First-principles data

Compound  Space group  System  expt.  Functional  Remark  Result
Rb₂Sc₂NpSe₆  C2/m, No. 12  -  -  r²SCAN+rVV10  -  electrons per atom (filled shells, Se 4p) 4.7; band centre from the valence band top (filled shells, Se 4p) -1.67 eV
CaZrN₂  R-3m, No. 166  neutral H in an interstitial position, 28-atom cell, from the pure elements  -  PET-OMAD-S (machine-learned potential)  -  formation energy 0.55 eV
Cr₆AlSi₂B₆  Cmmm, No. 65  -  -  DFT-r2SCAN  -  density 5.71 g/cm³; cohesive energy 5.08 eV/atom; states at Fermi level 0.276 per eV per atom
CaNiSn₄  Cmcm, No. 63  -  -  DFT-r2SCAN  -  states at the Fermi level per eV per atom of its element (Ca 3d) 0.22; states at the Fermi level per eV per atom of its element (Ni 3d) 0.43; states at the Fermi level per eV per atom of its element (Sn 5s) 0.083; states at the Fermi level per eV per atom of its element (Sn 5p) 0.35
Sc₆RuIn₃  P2₁/m, No. 11  -  -  DFT-r2SCAN  -  states at the Fermi level per eV per atom of its element (Sc 3d) 0.63; states at the Fermi level per eV per atom of its element (Ru 4d) 0.17; states at the Fermi level per eV per atom of its element (In 5s) 0.016; states at the Fermi level per eV per atom of its element (In 5p) 0.23
R-3m Ba3P2O8(0001) on R-3m Ba3As2O8(0001)  -  -  -  r²SCAN+rVV10 with HSE06 band edges  -  valence offset (film less substrate) 0.224 eV; conduction offset (film less substrate) 1.01 eV
rhombohedral Sb  R-3m  -  bulk modulus 38.3 GPa (298 K, isothermal)  OFR2  -  bulk modulus 51 GPa
C₅H₇Br₂N₅  Pnma, No. 62  -  -  rVV10  -  calculated smallest direct gap 2.233 eV
Nb₃Ir contact to SiGe(110)  -  -  -  DFT-r2SCAN  -  interface energy 0.68 J/m²
Pb₇S₅SeTe  Cm, No. 8  neutral S vacancy defect (site 3 of 5), 42-atom cell  -  SCAN0  -  calculated widest gap near the Fermi level 1.338 eV; calculated gap between filled and empty levels 1.338 eV
La₂Rh₄GaP₃  P-4m2, No. 115  -  -  DFT-r2SCAN  -  field gradient Vzz (La) -3.89 ×10²¹ V/m²; field gradient's asymmetry (La) 0.74; quadrupole coupling size (La) 19.4 MHz; highest NQR line (La) 3.91 MHz; field gradient Vzz (Ga) -6.51 ×10²¹ V/m²; field gradient's asymmetry (Ga) 0.00
Hf₂ZrNiRh₂Al₃  Amm2, No. 38  -  -  DFT-r2SCAN  -  resistivity times mean free path along worst axis 47.2 ×10⁻¹⁶ Ω m²
SmMnB₄  Pbam, No. 55  -  -  DFT-r2SCAN  -  shear modulus 181 GPa; Young's modulus 405 GPa; Poisson ratio 0.12; density 6.77 g/cm³; hydrostatic bulk modulus 176 GPa; universal anisotropy index 0.16
Ti₃W₂O₁₂  Pbcn, No. 60  -  -  DFT-r2SCAN  -  density 4.18 g/cm³; energy above competing phases 106 meV/atom; cohesive energy 6.51 eV/atom
Mg₃InSn₄  P4/mmm, No. 123  -  -  DFT-r2SCAN  -  states at the Fermi level 0.45 per eV per atom
Cs₂Au₂Sn  I4/mmm, No. 139  -  -  DFT-r2SCAN  -  density 6.76 g/cm³; energy above competing phases 99 meV/atom; cohesive energy 2.60 eV/atom; states at Fermi level 0.36 per eV per atom
FeVO₄ (iron vanadate)  I-4, No. 82  -  FeVO4 (P-1): density 3650 kg/m³  r²SCAN+U  -  energy above hull 60 meV/atom; density 2.17 g/cm³
C₈H₆BrN₃O₂  P-1, No. 2  at 2 GPa  -  r²SCAN+D3(BJ)  without LO-TO splitting  highest zone-center phonon 3201 cm-1
Pb5SnTe6  C2/m  +2.25% biaxial strain in the (100) plane  -  rev-vdW-DF2  -  calculated band gap 0.47 eV
Hg2ReF6  P-31m  -  -  r²SCAN+rVV10  -  volume 16.3 Å³/atom
Mg₆GeO₈  Fm-3m, No. 225  -  -  DFT-r2SCAN  -  mean static permittivity 8.7; mean polar phonon 88 meV; mean phonon 51 meV
Mg₄ZnSe₅  R3m, No. 160  Pr replacing Zn  -  r²SCAN+rVV10 with HSE06 band edges  further charges may be stable  unpaired electrons outside 4f shells (charge +1) 0.00; unpaired electrons outside 4f shells (charge 0) 1
Cu₂B₂SeS₃  C2, No. 5  Ho replacing Cu  -  r²SCAN with HSE06 band edges  further charges may be stable  unpaired electrons outside 4f shells (charge +2) 0.00; unpaired electrons outside 4f shells (charge +1) 1; unpaired electrons outside 4f shells (charge 0) 0.00; unpaired electrons outside 4f shells (charge -2) 0.00
Cs₂K₂PuO₆  C2/m, No. 12  -  -  DFT-r2SCAN  -  hole mass (at 4° from the normal to the ab plane) 2.8 m_e; hole mass (along b) 4.8 m_e; hole mass (at 4° from a) 15 m_e
BaIn₂Te₄  P4/nbm, No. 125  at 300 K  -  r²SCAN+rVV10  -  lattice thermal conductivity 1.6 W/(m K); isotopically pure lattice thermal conductivity 1.6 W/(m K); lattice thermal conductivity in 100 nm grains 1.1 W/(m K); lattice thermal diffusivity 1.5 mm²/s; isochoric heat capacity 1.08 MJ/(m³ K); heat capacity weighted anharmonic linewidth percent of frequency 1.7
HoZn  Pm-3m  -  -  DFT-r2SCAN  -  highest phonon energy 18 meV
NbSbO4  Pnna  -  -  DFT-r2SCAN  -  electrons per atom (filled shells, O 2p) 4.9; band centre from the valence band top (filled shells, O 2p) -3.01 eV
Ti₄Ge₃Si  P2₁/m, No. 11  dilute limit of As doping  -  DFT-r2SCAN  it replaces Ge  heat of solution at saturation 0.65 eV; change of volume 0.2 Å³ per solute atom
Y6SeO12  R-3  O vacancy, site 18f at 0.04 0.18 0.89  -  r²SCAN with HSE06 band edges  further charges may be stable  transition level above valence band (+2/+1) 1.78 eV; transition level below conduction band (+2/+1) 2.14 eV; transition level above valence band (+1/0) 1.79 eV; transition level below conduction band (+1/0) 2.13 eV
CdSnAsP  I212121  interstitial N  -  the study of a defect (r²SCAN+rVV10, against HSE06's band edges)  -  defect's formation energy in mid-gap, under the growth that favours it 2.95 eV; interstitial's formation energy in mid-gap, from its element 1.92 eV
TlHgMn2Cl8  P-1  -  -  r²SCAN+U+rVV10 shifted to the HSE06 gap  -  refractive index at 589 nm (at 23° from c) 1.91; refractive index at 589 nm (at 43° from a) 1.95; refractive index at 589 nm (at 48° from a) 2.04
cubic strontium fluoride  -  -  Debye temperature 380 K (from elastic constants, ultrasonic elastic constants at low temperature)  DFT-HSE06  -  Debye temperature 372 K